Calculated properties

We ran r²SCAN on B4HfIr3 (space group P6_3/m) and found that its density is 15.20 g/cm³, its energy above competing phases is 20 meV/atom, its cohesive energy is 7.12 eV/atom and its states at Fermi level is 0.29 per eV per atom. When AsCaCuSb (space group P4/nmm) is calculated with GGA-PBEsol, the density is 5.88 g/cm³ and the states at Fermi level is 0.49 per eV per atom. When α-CaF2 is calculated with r²SCAN, the density is 3.22 g/cm³, the energy above competing phases is -1389 meV/atom and the cohesive energy is 5.53 eV/atom. In the lab, it shows a density of 3.18 g/cm³ (cubic, 293 K) and a cohesive energy of 1548 kJ/mol (298 K, enthalpy of atomization at 25 C). When omega-Zr (space group P6/mmm) is calculated with GGA-PBE, the density of states within about 0.2 eV of the Fermi level is 0.997 states/eV per atom and the mean Fermi velocity is 3.253 10⁵ m/s. When Ce3Sn (space group Pm-3m) is calculated with r²SCAN, the volume is 28.9 Å³ per atom. In experiments on Ce3Sn (Pm-3m), the volume is 29.90 Å³/atom (diffraction). When NaInO2 (space group R-3m) (-0.75% uniaxial strain along [0001]) is calculated with GGA-PBEsol, the lattice constant a is 3.243 Å, the lattice constant c is 16.27 Å, the density is 5.709 g/cm³, the mean distance to the nearest neighbour is 2.260 Å, the shortest distance from In to its first shell of neighbours is 2.203 Å and the longest distance from In to its first shell of neighbours is 2.203 Å. Measurements on unstrained NaInO2 (CsCl2I type, R-3m) find a = 3.235, c = 16.35 Å. We ran GGA-PBEsol on wakefieldite (O4VY) and found that its shear modulus (Hill average) is 50.72 GPa, its Young's modulus (Hill average) is 135.6 GPa, its elastic constant C11 is 248.3 GPa, its elastic constant C12 is 50.75 GPa and its elastic constant C13 is 87.23 GPa. In the lab, it shows a Young's modulus of 133 GPa, a C11 of 244.5 GPa (zircon, 300 K, ultrasonic), a C12 of 48.9 GPa and a C13 of 81.2 GPa. When Si2Sn2Sr (space group P-3m1) is calculated with GGA-PBEsol, the volume is 25.9 Å³ per atom. When AlGaP2 (space group P3m1) (+2% biaxial strain in the (0001) plane) is calculated with GFN1-xTB (tight binding), the energy relative to the unstrained cell is 8.196 meV/atom and the mean in-plane stress, positive in tension is 2.880 GPa. When Cl4INa (space group C2/m) is calculated with r²SCAN, of the electrons alone, at long wavelengths, the refractive index is 1.834 and the birefringence is 0.252. When K2YInCl6 (space group Fm-3m) is calculated with r²SCAN+rVV10, the net moment is 0.00 μB per atom. We ran GGA-PBEsol on half-Heusler LiNZn (-1.5% biaxial strain in the (111) plane) and found that its lowest optical phonon at the zone centre (negative if imaginary) is 332.2 cm⁻¹, its mean lattice thermal conductivity at 300 K is 16.33 W/(m K), its lattice thermal conductivity across the c axis at 300 K is 16.67 W/(m K), its lattice thermal conductivity along the c axis at 300 K is 15.65 W/(m K) and its mean lattice thermal conductivity at 300 K with a single isotope of each element is 19.25 W/(m K).